Computed values

| Formula | Symmetry | Case | Functional | Result | measured |
|---|---|---|---|---|---|
| Cu₂CdSiTe₂S₂ | #42 | (111) slab | r2SCAN+rVV10 | surface energy 0.47 J/m2 | - |
| Al₂Se₂S | #44 | - | r2SCAN+rVV10 | average on-site force constant of Al 188 N/m; average on-site force constant of Se 144 N/m; average on-site force constant of S 156 N/m | - |
| Ti₃Ni₄Zn | #166 | - | r2SCAN meta-GGA | plasma frequency along the a axis 3.3 eV; plasma energy along the c axis 3.0 eV | - |
| BaZn₂In₂ | #139 | - | r2SCAN meta-GGA | worst-axis resistivity scaling figure of merit ρ0 × λ 18.6 ×10⁻¹⁶ Ω m² | - |
| Zr2PbO2 | I4/mmm | - | DFT (PBEsol) | average volume per atom 16.0 Å3/atom | - |
| MnGe | P63/mmc | - | r2SCAN+SOC | spin contribution to the magnetization 1.09 T | MnGe (cubic B20 (FeSi type), P213): saturation moment per atom = 1 μB (ceramic, high-field magnetisation) |
| TiSiO₄ | #216 | - | rigid-ion Morse (force field) | average volume per atom 20.0 Å3/atom | - |
| Hf₆C₅O | #12 | (131) slab | r2SCAN meta-GGA | E_vac − EF 3.09 eV | - |